SrPtAs [P6₃/mmc, hexagonal] was studied in AM05 (remark: doubtful), where its N(E) within ~0.4 eV of EF equals 0.503 states/eV per atom.
rhombohedral AlF₃ was studied in DFT (PBEsol), where its isotropic average of the lattice thermal conductivity tensor at 300 K equals 16.50 W/mK, its in-plane (⊥ c) lattice thermal conductivity at 300 K equals 14.65 W/mK, its lattice contribution to the c-axis thermal conductivity at 300 K equals 20.18 W/mK and its average lattice thermal conductivity of the isotopically pure crystal at 300 K equals 16.50 W/mK. Experimentally, AlF3 (phase not stated) has a thermal conductivity of 0.31 W/(m K) (cross-plane, 0.194-0.544 um film on sapphire).
K5Ti3O6F5 [P21] was studied in DFT (r2SCAN), where its ion-clamped dielectric constant equals 3.32.
GaAl2BN4 [I-42m] (+1.6% biaxial strain in the (100) plane) was studied in DFT (PBEsol), where its mh* (harmonic average over directions) equals 0.577 m_0, its shear modulus (VRH average) equals 143.8 GPa, its isotropic Young's modulus in the Voigt–Reuss–Hill (VRH) scheme equals 353.1 GPa, its strain-induced change in total energy equals 4.954 meV/atom and its average in-plane stress (tensile positive) equals 5.414 GPa.
Within DFT-LDA, wurtzite BP [P63mc] (+0.8% biaxial strain in the (11-20) plane) is found to have a mh* (harmonic average over directions) of 0.365 m_0.
Within DFT (PBE), Zr3Al4C6 [R-3m] is found to have a calculated E_gap of 0.00 eV.
Within r2SCAN+rVV10, CsBH₄ [P4₂/nmc, tetragonal] is found to have a magnetic moment per atom of 0.00 μ_B/atom.
Zr₃C₂ [Fddd, orthorhombic] was studied in DFT (r2SCAN), where its mass density equals 6.28 g/cc, its E_hull (compound itself excluded from the hull) equals -15 meV/atom, its E_coh per atom equals 7.35 eV/atom and its density of states at the Fermi level equals 0.29 per eV per atom.
AlInN₂ [R3̄m, rhombohedral] was studied in DFT (PBEsol), where its atomic volume equals 10.4 Å3/atom.
Within DFT (PBE), VIr3 [Pm-3m] is found to have a mass density of 18.49 g/cc, an E_hull (compound itself excluded from the hull) of 21 meV/atom, an E_coh per atom of 7.34 eV/atom and a density of states at the Fermi level of 0.52 per eV per atom.
Within DFT (PBEsol), SrMgIn₃ [I4̄m2, tetragonal] is found to have an intrinsic resistivity at 300 K of 20.8 μΩ·cm.
PbTiS₃ [P4mm, tetragonal] was studied in DFT (PBEsol), where its shear modulus (VRH average) equals 13.53 GPa, its isotropic Young's modulus in the Voigt–Reuss–Hill (VRH) scheme equals 35.73 GPa, its elastic stiffness coefficient c11 equals 82.44 GPa, its elastic stiffness coefficient c12 equals 47.10 GPa, its elastic stiffness coefficient c13 equals 29.16 GPa and its elastic stiffness coefficient c33 equals 23.22 GPa.
ZrO₂ [P4₂/nmc, tetragonal] (P = 6 GPa) was studied in DFT (r2SCAN), where its ε(0) equals 39.4. In experiments on ZrO2 (tetragonal, P42/nmc) at ambient pressure, the static permittivity is 26 (ceramic, 298 K, at 100 kHz).
Within DFT (r2SCAN), Bi₃SbS₃Te₃ [R3m, rhombohedral] (remark: doubtful: the k-points may have missed a band edge, or a crossing of bands) is found to have a mh* (harmonic average over directions) of 0.458 m_0.
Within r2SCAN+U, YVO3 [Pnma] is found to have a mass density of 5.53 g/cc and an E_hull (compound itself excluded from the hull) of -51 meV/atom.
Within DFT (r2SCAN), Cs₂O₂ [Immm, orthorhombic] is found to have an atomic volume of 26.3 Å3/atom. Experiment gives it a volume of 26.11 Å³/atom (diffraction).
ZrScHg6 [P-6m2] was studied in DFT-LDA (remark: doubtful: it includes the strain energy of another functional's geometry), where its E_f equals -0.32 eV/atom.
Cu₂NiO₄ [P2/m, monoclinic] was studied in DFT (r2SCAN), where its magnetic moment per atom equals 0.00 μ_B/atom.
Within WC, Sc₂AsP [P4/mmm, tetragonal] (remark: doubtful: it includes the strain energy of another functional's geometry) is found to have a ScAs–ScP mixing energy (Fm3̄m endmembers as reference) of 11.35 meV/atom.
breithauptite (NiSb) (+1.5% [0001] uniaxial strain) was studied in DFT (PBEsol) (remark: without LO-TO splitting), where its ω_max(Γ) equals 250 cm⁻¹.
Within r2SCAN+rVV10, NaVO2 [R-3m] is found to have a mass density of 4.32 g/cc, an E_hull (compound itself excluded from the hull) of -61 meV/atom and an E_coh per atom of 5.39 eV/atom.
Lu₄In₂O₉ [C2/m, monoclinic] was studied in hybrid DFT (HSE06), where its E_f equals -2.95 eV/atom.
LiBe₂F₅ [P2₁, monoclinic] was studied in r2SCAN+rVV10 (remark: without LO-TO splitting), where its ω_max(Γ) equals 920 cm⁻¹.
Within DFT (PBE), MgZnSe₂ [P3m1, trigonal] (-0.5% (0001) biaxial strain) is found to have a mh* (harmonic average over directions) of 0.346 m_0.